Computed values

Pb3Se2Cl2 (C2/m) by r2SCAN+rVV10 shifted to the HSE06 gap → calculated offset of the absorption onset above the band gap 0.06 eV, energy at which direct absorption first reaches 10 per micrometre 2.53 eV, linear absorption coefficient (direct transitions, 589 nm) 1.8 per μm, theoretical maximum power conversion efficiency of a 0.5 μm thick solar cell from direct absorption 23.2 %
Zn₄RbAs₃ (R3̄m, rhombohedral) by DFT (r2SCAN) → electron band mass 0.11 m0
Sr₅O₄ (I4/m, tetragonal) by mTASK → reciprocal of the direction-averaged inverse hole effective mass 0.723 m0
TiCuF₆ (P3̄1c, trigonal) by SevenNet-l3i5 (machine-learned potential) → volume 12.8 Å³ per atom
amorphous hafnium aluminum titanium oxide (Hf₀.₅₉Al₀.₃₄Ti₀.₀₇O₁.₈₃) by r2SCAN+rVV10 (remark: a learned potential made the glass) → phonon heat capacity Cv(100 K) in the harmonic approximation 0.131 kJ/(kg K), phonon heat capacity Cv(150 K) in the harmonic approximation 0.203 kJ/(kg K), phonon heat capacity Cv(200 K) in the harmonic approximation 0.263 kJ/(kg K), phonon heat capacity Cv(250 K) in the harmonic approximation 0.310 kJ/(kg K), phonon heat capacity Cv(300 K) in the harmonic approximation 0.345 kJ/(kg K), phonon heat capacity Cv(400 K) in the harmonic approximation 0.392 kJ/(kg K)
SnAu₂BaSb (I4̄m2, tetragonal) by r2SCAN+rVV10 → abs. cross section per particle volume (small sphere in water, 400–700 nm) 23 μm²/μm³, abs. cross section per particle volume (small sphere in water, 700–1350 nm) 4.3 μm²/μm³
Pd(111) on ZrO2(001) (baddeleyite structure) by r2SCAN+rVV10 (remark: this method failed a lab check: a work of adhesion's change between two substrates) → interface separation energy 1.46 J/m^2, work of adhesion (capped at twice the metal surface energy) 1.46 J/m^2, contact angle 103 degrees
Ba₂AsSe₃Br (Pnma, orthorhombic), Sn dopant on an As site, at the defect's most favorable μ limit by r2SCAN+rVV10 with HSE06 band edges → formation energy (charge +1, Fermi level at VBM) 0.53 eV, formation energy (charge 0, Fermi level at VBM) 1.11 eV, formation energy (charge -1, Fermi level at VBM) 1.97 eV
Sn₃AsTe₂ (C2/c, monoclinic) by r2SCAN+rVV10 → D(EF) with spin-orbit interaction 0.46 per eV per atom
Sr3Au2Zn4 (C2/m) by DFT (r2SCAN) → average Bader volume per Sr atom 20.1 Å^3, average Bader volume per Au atom 33.9 Å^3, average Bader volume per Zn atom 24.3 Å^3
Sn₂PdRh₃La₂ (P3m1, trigonal) by DFT (r2SCAN) → bandwidth of hyperbolic dispersion 0.00 eV, ⟨ε2^inter⟩ (800–2500 nm) 26
NpCrBa₂S₆ (C2/m, monoclinic) by DFT (r2SCAN) → separation of the two highest valence bands in the VBM spin channel 0.00 eV
Bi₃YTe₆ (P2₁/m, monoclinic) by r2SCAN+rVV10 → electric field gradient Vzz at Y -1.55 ×10²¹ V/m², EFG asymmetry (Y) 0.28
MgGeO₄H₂ (Pm, monoclinic) by HSE06+D3 → magnetic moment 0.00 μB/atom
Cs₂HgRuC₆N₆(110) slab (Fm3̄m, cubic) by DFT (r2SCAN) → surface energy 0.34 J/m^2
CrSmTeO₆ (P3̄1c, trigonal), T = 300 K by r2SCAN+U → phonon frequency at which cumulative κ_lat reaches 50% of the total 72 cm-1, phonon frequency at which cumulative κ_lat reaches 90% of the total 266 cm-1
Mg4ZnGa (I422) by hybrid DFT (HSE06) → calculated E_gap 0.00 eV
Bi₂Se₃ (Pccn, orthorhombic) by DFT (r2SCAN) → volume 32.9 Å³ per atom [experimental value: Bi2Se3 (R-3m): volume 28.38 Å³/atom (diffraction)]
Ga₅PdSr₂ (Cmcm, orthorhombic) by DFT (r2SCAN) → DOS at the Fermi level 0.25 per eV per atom
AlNiNd₃S₇ (P6₃, hexagonal) by DFT (r2SCAN) → per-atom electron population of the occupied Nd(5d) states 1.8, per-atom electron population of the occupied Ni(3d) states 8.5, mean energy of the filled nickel 3d states measured from the valence band edge -2.18 eV, per-atom electron population of the occupied Al(3p) states 1.6, per-atom electron population of the occupied S(3p) states 4.8, mean energy of the filled sulfur 3p states measured from the valence band edge -2.30 eV
TaNbC (C2/m) by DFT (r2SCAN) → volume 14.0 Å³ per atom
Sc2Ir2GeSi (Pmc21) by DFT (r2SCAN) → modulus of elasticity in shear 87 GPa, Young's modulus 224 GPa
Cu₂Ni₅SiB₂ (P4/mbm, tetragonal) by DFT (r2SCAN) → ρλ along the worst axis 23.4 ×10⁻¹⁶ Ω m²
GaRuCo₂C (P4/mmm, tetragonal) by DFT (r2SCAN) → electric field gradient Vzz at C -0.04 ×10²¹ V/m², EFG asymmetry (C) 0.00